r²SCAN gives CaZnUO5 (space group #2) a mean atomic volume of 14.3 Å³ per atom. PET-OMat-S (machine-learned potential) predicts that MoCo4Cu (space group #97) has a lowest optical-branch frequency at the BZ center (negative for an imaginary mode) of -88.63 cm-1. r²SCAN predicts that IrCo8 (space group I4/mmm) (at 8 GPa) has a density of states within about 0.2 eV of the Fermi energy of 0.792 states/eV per atom, a degree of spin polarisation around EF of -68.71 % and a highest spin moment of any atom of 1.980 μB. r2SCAN+SOC gives holes in Ba3SbBO3 (space group #194) a (S²σ/τ)_max at T = 300 K of 22 ×10¹⁰ W/(m K² s), a (S²σ/τ)_max at T = 600 K of 29 ×10¹⁰ W/(m K² s) and a (S²σ/τ)_max at T = 900 K of 29 ×10¹⁰ W/(m K² s). r²SCAN gives YMnS3 (space group #62) an E_form of -1.58 eV atom⁻¹. r²SCAN gives CuHg2TeO6 (space group #12) an E_above_hull of 47 meV/atom, a cohesion energy of 3.13 eV atom⁻¹, a mass per unit volume of 9.17 g/cm3 and a formation enthalpy with spin-orbit coupling of -0.705 eV atom⁻¹. PBEsol+SOC gives AlB2-type tantalum diboride an electron–phonon coupling constant λ of 0.89, a relative contribution of the three lowest phonon branches to λ of 72 %, a superconducting transition temperature of 11 K, a superconducting Tc from anisotropic theory of 12 K, a McMillan Tc of 13 K and an Allen-Dynes superconducting critical temperature of 14 K. r²SCAN gives Pu(BH4)2 (space group #166) a main component Vzz of the EFG tensor at B of -0.19 ×10²¹ V/m², an asymmetry parameter η of the B EFG tensor of 0.00, a B quadrupolar coupling magnitude of 0.191 MHz and a position of the highest-frequency peak in the boron NQR spectrum of 0.096 MHz. r2SCAN+rVV10 gives CsNa2SbS4 (space group #121) a main component Vzz of the EFG tensor at Cs of -2.24 ×10²¹ V/m², an asymmetry parameter η of the Cs EFG tensor of 0.00, a Cs quadrupolar coupling magnitude of 0.185 MHz, a position of the highest-frequency peak in the cesium NQR spectrum of 0.040 MHz, a main component Vzz of the EFG tensor at Na of 1.30 ×10²¹ V/m² and an asymmetry parameter η of the Na EFG tensor of 0.00. r²SCAN predicts that Li2PuO4 (space group #62) has an E_above_hull of 0.0 meV/atom, a cohesion energy of 5.09 eV atom⁻¹, a mass per unit volume of 6.73 g/cm3 and a formation enthalpy with spin-orbit coupling of -2.614 eV atom⁻¹. r2SCAN+rVV10 with HSE06 band edges predicts that a V_{Sn} center in CdSnAsP (space group #24) has a (+2/0) defect level above the top of the valence band of 0.00 eV and a (+2/0) defect level below the bottom of the conduction band of 0.74 eV. r²SCAN gives Sc2VNi9 (space group #123) a saturation magnetisation μ_0M_s of 0.025 T and a DOS spin polarization at EF of -47 %. r²SCAN gives TiNbB4 (space group #71) a shortest B–B bond length of 1.77 Å, a minimum Nb–B interatomic distance of 2.40 Å and a minimum Ti–B interatomic distance of 2.40 Å. r2SCAN+rVV10 predicts that Ba2LaAg5Se6 (space group #12) has a mean atomic volume of 25.9 Å³ per atom. r2SCAN+rVV10 with HSE06 band edges gives a V_{Se} center in Ge2As2Se5 (space group #164) (site 2d at 1/3 2/3 0.41, in the growth that favours it most) (remark: further charges may be stable; By its imaginary polar vibration the perfect crystal would distort at 0 K, and these numbers are for the undistorted form) an E_f(q = +2, EF = E_VBM) of 0.12 eV, an E_f(q = +1, EF = E_VBM) of 0.56 eV and an E_f(q = 0, EF = E_VBM) of 0.54 eV. GGA-PBEsol gives Lu2GeTe (space group #122) an E_form of -0.47 eV atom⁻¹. Experimentally, RuO2 (Pa-3) has a C44 of 144 GPa (Brillouin scattering). PBE+D3 gives RuO2 (space group Pa-3) an elastic constant C33 of 475 GPa, an elastic constant C44 of 165 GPa and an elastic constant C66 of 165 GPa. r²SCAN gives L10 MnPd a modulus of rigidity of 73.5 GPa, an elastic modulus (E) of 188 GPa, a ν of 0.28, a mass per unit volume of 9.12 g/cm3, a K of 142 GPa and an AU of 0.77. HSE gives Ba2UCoS6 (space group Fm-3m) (remark: doubtful) a calculated Eg of 1.30 eV. r²SCAN predicts that VMo3P2 (space group #71) has a stiffness matrix element C11 of 353 GPa, a stiffness matrix element C12 of 165 GPa, a stiffness matrix element C13 of 159 GPa, a stiffness matrix element C22 of 403 GPa, a stiffness matrix element C23 of 152 GPa and a stiffness matrix element C33 of 547 GPa. r²SCAN gives MgIn2Ga4 (space group #65) a perceptual lightness L* of 94, a CIELAB a* of 0.00, a CIELAB b* of 0.00 and a colour coordinate C* (CIELAB) of 0.00. r²SCAN gives CaGa2Sb2O7 (space group #155) a Ga quadrupolar coupling magnitude of 0.189 MHz, a position of the highest-frequency peak in the gallium NQR spectrum of 0.094 MHz, a main component Vzz of the EFG tensor at Sb of -34.3 ×10²¹ V/m², an asymmetry parameter η of the Sb EFG tensor of 0.00, a Sb quadrupolar coupling magnitude of 451 MHz and a position of the highest-frequency peak in the antimony NQR spectrum of 135 MHz. HSE predicts that α-SnSe (space group Pnma) has an electron complexity factor (HSE06) of 2.4, an effective mass m* of electrons along the axis of smallest mass from the HSE06 hybrid functional of 0.17 m0, a largest principal electron effective mass (HSE06) of 0.46 m0, a minimum vertical separation between the two lowest conduction bands near the CBM (HSE06) of 0.74 eV, an assured n-type complexity factor calculated with the HSE06 hybrid functional of 2.4 and an assured electron density-of-states effective mass (HSE06) of 0.39 m0. r2SCAN+SOC gives BaSn3Te4 (space group Cmmm) (remark: The undoped crystal's own electrons and holes change the coefficient by 10 μV/K or more up to 10¹⁸ per cm³ at 600 K and up to 10¹⁹ at 900 K, and the second set's often at heavier doping and lower temperature too. Those values, of which some even have their sign reversed, hang on the gap, and on giving electrons and holes the same relaxation time. r2SCAN usually makes a gap too narrow. HSE06 gives these bands a gap of 0.41 eV) an undoped Seebeck coefficient at 300 K of 84 μV/K, an undoped Seebeck coefficient at 600 K of 33 μV/K and an undoped Seebeck coefficient at 900 K of -51 μV/K. r²SCAN predicts that a nearest-neighbor Sn_{Ge}–Bi_{Ge} pair in germanium has a ΔE relative to the closest pair (lowest found, q = +1, d = 4.01 Å) of -0.01 eV, a ΔE relative to the closest pair (lowest found, q = +1, d = 4.71 Å) of -0.04 eV and a ΔE relative to the closest pair (lowest found, q = +1, d = 5.68 Å) of -0.03 eV. HSE06+SOC predicts that holes in aluminium orthovanadate (space group #186) has a Seebeck coefficient (1e+18 cm⁻³ doping, 600 K) of 824 μV/K, a Seebeck coefficient (1e+19 cm⁻³ doping, 600 K) of 625 μV/K, a Seebeck coefficient (1e+20 cm⁻³ doping, 600 K) of 427 μV/K and a Seebeck coefficient (1e+21 cm⁻³ doping, 600 K) of 229 μV/K. r²SCAN predicts that BaSrGa4O8 (space group Imm2) has a ratio of bulk to shear moduli (K/G) of 2.06, a longitudinal speed of sound of 5.29 km s⁻¹, a shear wave velocity of 2.87 km s⁻¹, an average sound velocity of 3.21 km s⁻¹, a ΘD of 390 K and a theoretical minimum κL of 1.0 W/m-K. GGA-PBEsol gives lead(II) titanate (space group #221) (on the lattice of PbWO3) a lowest optical-branch frequency at the BZ center (negative for an imaginary mode) of -217.1 cm-1. r2SCAN+rVV10 gives Pn-3m SiC2N4(110) on R-3m RbLaS2(10-14) a shortest interatomic distance across the interface of 2.51 Å. r²SCAN predicts that Hf2TaMn9 (space group R-3m) has a mean atomic volume of 15.0 Å³ per atom. r²SCAN predicts that amorphous calcium-aluminum-gallium (60 at.% Ca, 20 at.% Al and 20 at.% Ga) (remark: a learned potential made the glass) has a harmonic phonon specific heat at 100 K of 0.408 J/(g K), a harmonic phonon specific heat at 150 K of 0.486 J/(g K), a harmonic phonon specific heat at 200 K of 0.521 J/(g K), a harmonic phonon specific heat at 250 K of 0.539 J/(g K), a harmonic phonon specific heat at 300 K of 0.550 J/(g K) and a harmonic phonon specific heat at 400 K of 0.560 J/(g K). HSE06+SOC predicts that electrons in Ba3SnTeS4 (space group #63) has a Seebeck coefficient (1e+18 cm⁻³ doping, 600 K) of -541 μV/K, a Seebeck coefficient (1e+19 cm⁻³ doping, 600 K) of -344 μV/K, a Seebeck coefficient (1e+20 cm⁻³ doping, 600 K) of -163 μV/K and a Seebeck coefficient (1e+21 cm⁻³ doping, 600 K) of -50 μV/K.